Computed values

GW (G0W0@PBE) gives ZnO [F-43m] (-4.5% biaxial strain in the (110) plane) a theoretical bandgap of 1.68 eV. Experiment gives unstrained ZnO (zinc blende, F-43m) a band gap of 3.27 eV. r2SCAN predicts that ScBe2 [Fd-3m] has a magnetic moment per atom of 0.00 μB per atom. PBE gives Y₅Rh₃ [P6₃/mcm, hexagonal] a mass density of 6.65 g/cc, a ΔE vs. competing phases of 32 meV/atom, a cohesive energy of 5.45 eV atom⁻¹ and a DOS(EF) of 0.98 per eV per atom. r2SCAN+D3(BJ) gives a two-dimensional crystal of CdTeMoO₆ [P4̄2₁m, tetragonal] (1L) a cleavage energy of 0.56 J/m2. PBEsol with the coupling to phonons predicts that Zr₄CN₃ [P4/mmm, tetragonal] has a Sommerfeld constant γ of 9.15 mJ/(mol K²). PBE predicts that HfPtBi [F-43m] has a mass density of 13.54 g/cc, a ΔE vs. competing phases of 293 meV/atom, a cohesive energy of 5.28 eV atom⁻¹ and a DOS(EF) of 0.88 per eV per atom. r2SCAN predicts that DyHgSn [P6̄2m, hexagonal] has a cell volume per atom of 25.3 Å^3/atom. r2SCAN+rVV10 predicts that Na2Be2GeSe [Pmma] has a mass density of 3.14 g/cc and a cohesive energy of 3.17 eV atom⁻¹. PBE+D3(BJ) gives a sheet of TiSn2Se6 [C2/m] (1 layer) a cleavage energy of 0.41 J/m2. r2SCAN gives Eu2Pd4PtAu [P4/mmm] a theoretical bandgap of 0.00 eV. PBE gives GdRhIn [P6̄2m, hexagonal] a mass density of 9.48 g/cc, a ΔE vs. competing phases of -52 meV/atom, a cohesive energy of 4.64 eV atom⁻¹ and a DOS(EF) of 0.73 per eV per atom. r2SCAN+rVV10 gives BaSr₃Nb₂Mo₂O₁₂ [P4̄, tetragonal] a formation energy of -2.97 eV atom⁻¹. HSE06 predicts that SrBiO₂Br [I4mm, tetragonal] has a theoretical minimum direct band gap of 3.46 eV. r2SCAN+rVV10 predicts that Ba₂HfSe₄ [I4/mmm, tetragonal] has a lowest optic-mode frequency ω_opt,min of 40 cm⁻¹ and a highest phonon frequency at Γ with the non-analytical term correction of 283 cm⁻¹. PBEsol gives antiperovskite Sr3NSb [Pm-3m] an incompressibility of 51 GPa. PBEsol+DMFT at 600 K, paramagnetic gives Ba₂FeRuO₆ [I4/mmm, tetragonal] (double counting: following, kelvin: 600) a theoretical energy gap of the paramagnetic state from dynamical mean-field theory of 0.4 eV, a max. long-lived local moment mz (DMFT, PM phase) of 4.6 μ_B and a highest DMFT-calculated instantaneous local moment along the quantization axis of 4.65 μ_B. r2SCAN predicts that NaAlTe₂ [I4̄2d, tetragonal] has a mass density of 3.74 g/cc and a cohesive energy of 3.14 eV atom⁻¹. r2SCAN, averaged at 300 K predicts that BaSbO₃ [Fm3̄m, cubic] has an average effective mass of holes of 0.62 m_0. r2SCAN predicts that the (100) surface of K2CdSiSe4 [I-4] (11.3 Å film) (remark: doubtful: it includes the strain energy of another functional's geometry) has a specific surface energy of 0.26 J/m2. a learned potential, Reuss's bound at 300 K, on a structure that the potential relaxed and DFT didn't predicts that Ba₂BiI [R3̄m, rhombohedral] has a Reuss bulk modulus at 300 K from a machine-learning interatomic potential of 20.1 GPa. r2SCAN+rVV10 gives scheelite-type potassium metaperiodate a magnetic moment per atom of 0.00 μB per atom. SCAN gives cubic strontium difluoride [Fm3̄m, cubic] a theoretical bandgap of 7.51 eV. r2SCAN predicts that tetragonal barium dioxide [I4/mmm, tetragonal] (biaxially strained by -1.2% in the (001) plane) has an E_strained − E_unstrained of 3.397 meV/atom and an average in-plane stress (tensile positive) of -2.497 GPa. r2SCAN predicts that CdGe₂O₅ [P1̄, triclinic] has a cell volume per atom of 11.2 Å^3/atom. LDA predicts that D022 titanium trialuminide (biaxially strained by +1.5% in the (001) plane) has a softest optical mode frequency at q = 0 (negative if unstable) of 200.2 cm⁻¹. r2SCAN+rVV10 predicts that ThRu₂ [Fd3̄m, cubic] (without spin polarization) has an incompressibility of 190 GPa. HSE06 gives NaCl-type calcium monotelluride a theoretical bandgap of 2.25 eV. Measurements on it find an optical gap of 4.1 eV. PBEsol+DMFT at 600 K with U = 6.2 eV predicts that NiAs-type MnO [P63/mmc] (u: 6.2, double counting: following, kelvin: 600) has a magnetic-ion PDOS normalized to the total DOS at the poorer DMFT gap edge (0 when the gap is absent or determined by a wide band) of 0.0 %. r2SCAN gives BeB2O4 [R-3] a mass density of 3.16 g/cc, a ΔE vs. competing phases of -25 meV/atom and a cohesive energy of 6.64 eV atom⁻¹. PBE predicts that SrRh2B2 [I4/mmm] has a formation energy of -0.53 eV atom⁻¹. r2SCAN gives RbSrRuO₄ [P4/nmm, tetragonal] a mass density of 5.47 g/cc, a ΔE vs. competing phases of -2 meV/atom and a cohesive energy of 4.80 eV atom⁻¹. WC gives a (0 0 1)-oriented surface of monteponite (cadmium monoxide) (9.4 Å thick film) (remark: doubtful: it includes the strain energy of another functional's geometry) a specific surface energy of 0.69 J/m2. Experimentally, CdO (Fm-3m) has a mean surface energy of 0.5 J/m² (rough surface enthalpy from heat of dissolution of powder, heat of solution calorimetry).